According to hybrid DFT (HSE06), Ta4Mn5O15 in P3c1 has a maximum local magnetic moment of 4.23 μ_B, a magnetization of 0.00 T and a min(E_non-FM) − EFM of -32 meV per magnetic atom.
According to DFT (r2SCAN), Ru2TaGe in I4/mmm (remark: the magnetic order is undecided) has a maximum local magnetic moment of 0.45 μ_B, a magnetization of 0.18 T, an absolute value of the spin polarization at EF of 84 % and a min(E_non-FM) − EFM of 0.0 meV per magnetic atom.
At the DFT (r2SCAN) level, Nb2RuBa2KO9 in P2/m shows a maximum local magnetic moment of 0.60 μ_B, a magnetization of 0.00 T, an absolute value of the spin polarization at EF of 0.00 % and a min(E_non-FM) − EFM of -5.7 meV per magnetic atom.
At the r2SCAN+rVV10 level, NiZn3Te5 in P3 (remark: the magnetic order is undecided) shows a maximum local magnetic moment of 0.35 μ_B, a magnetization of 0.00 T and an absolute value of the spin polarization at EF of 6 %.
According to r2SCAN+U, Ni9ZnO10 in P-1 has a maximum local magnetic moment of 1.67 μ_B, a magnetization of 0.13 T and a min(E_non-FM) − EFM of -96 meV per magnetic atom.
At the r2SCAN+U level, VCu3O6 in Cmc21 shows a maximum local magnetic moment of 0.70 μ_B, a magnetization of 0.00 T and a min(E_non-FM) − EFM of -1 meV per magnetic atom.
At the r2SCAN+U level, MnMgO3 ilmenite shows a maximum local magnetic moment of 2.64 μ_B, a magnetization of 0.72 T and a min(E_non-FM) − EFM of 2 meV per magnetic atom. Measurements on it find an ordered moment of 2.527 μB (for Mn, 3 K, powder neutron diffraction).
According to DFT (r2SCAN), Ti10GeSi5 in I422 has a maximum local magnetic moment of 0.31 μ_B, a magnetization of 0.00 T, an absolute value of the spin polarization at EF of 0.00 % and a min(E_non-FM) − EFM of -10 meV per magnetic atom.
At the DFT (r2SCAN) level, TiMnSn4 in P6222 shows a maximum local magnetic moment of 3.66 μ_B, a magnetization of 0.27 T, an absolute value of the spin polarization at EF of 12 % and a min(E_non-FM) − EFM of 46 meV per magnetic atom.
At the DFT (r2SCAN) level, NiGd2P2 in P63/mmc (remark: the magnetic order is undecided) shows a maximum local magnetic moment of 7.02 μ_B, a magnetization of 1.69 T, an absolute value of the spin polarization at EF of 40 % and a min(E_non-FM) − EFM of 1 meV per magnetic atom.
At the DFT (r2SCAN) level, MoVTiTe4 in Cm shows a maximum local magnetic moment of 2.36 μ_B, a magnetization of 0.00 T and a min(E_non-FM) − EFM of -53 meV per magnetic atom.
At the DFT (r2SCAN) level, V2OF5 in P1 shows a maximum local magnetic moment of 1.33 μ_B, a magnetization of 0.35 T and a min(E_non-FM) − EFM of 4 meV per magnetic atom.